According to r2SCAN+rVV10, PbZrSi2O8 (I-4m2) has a crystal density of 5.96 g/cm^3, a ΔE vs. competing phases of 48 meV per atom and a cohesion energy of 6.17 eV/atom.

According to DFT-r2SCAN, NaWF4 (C2/c, No. 15) has a crystal density of 5.98 g/cm^3, a ΔE vs. competing phases of 133 meV per atom and a cohesion energy of 4.70 eV/atom.

At the DFT-PBE level, NaNi2Ge2 (I4/mmm) shows a V/N of 16.6 Å3/atom.

According to r2SCAN+rVV10, Gd4Te7 (P-4m2, No. 115) has a V/N of 30.6 Å3/atom.

At the DFT-HSE06 level, RaBiO2Br (C2/m, No. 12) shows a computed minimum direct band gap of 4.65 eV.

At the DFT-r2SCAN level, half-Heusler LaPdBi shows a crystal density of 9.09 g/cm^3, a ΔE vs. competing phases of -95 meV per atom and a cohesion energy of 4.54 eV/atom.

At the PET-OMat-S (machine-learned potential) level, WMoPt3Al7 (P312, No. 149) (-3% biaxial strain in the (11-20) plane) shows a V/N of 14.9 Å3/atom.

At the DFT-r2SCAN level, cubic YHO (F-43m, No. 216) shows a compression modulus of 133 GPa.

At the PBE+D3(BJ) level, wurtzite AlN (+2% biaxial strain in the (0001) plane) shows a mh* (harmonic average over directions) of 0.648 m0, an energy relative to the unstrained structure of 11.24 meV per atom and a mean biaxial stress (tension positive) of 8.472 GPa.

At the DFT (LDA) level, AlCu2 (Immm, No. 71) (on the lattice of NiCu2) shows a D(E) averaged from about 0.2 eV below to about 0.2 eV above EF of 0.228 states/eV per atom and a mean carrier speed at the Fermi energy of 11.62 10⁵ m/s.

According to PET-OMat-S+D3(BJ) (machine-learned potential), a freestanding sheet of AlOF (Pmmn, No. 59) (2 layers) has a cleavage energy Ecl of 0.38 J/m².

At the r2SCAN+D4 level, PH3S (P-1, No. 2) shows a formation enthalpy of -0.07 eV/atom.

According to DFT-PBE, Eu2MgZn (Fm-3m, No. 225) has a net spin moment of 0.00 μB/atom.

At the DFT-HSE06 level, NaSr4B3N6 (Im-3m, No. 229) shows a computed minimum direct band gap of 4.00 eV.

According to DFT-PBE, BaRh2Pb2 (I4/mmm) has a V/N of 26.2 Å3/atom.

At the DFT-r2SCAN level, cubic ZrC (-1.5% uniaxial strain along [110]) shows a V/N of 13.0 Å3/atom. In experiments on unstrained ZrC (Fm-3m), the volume is 12.98 Å³/atom (298 K, diffraction).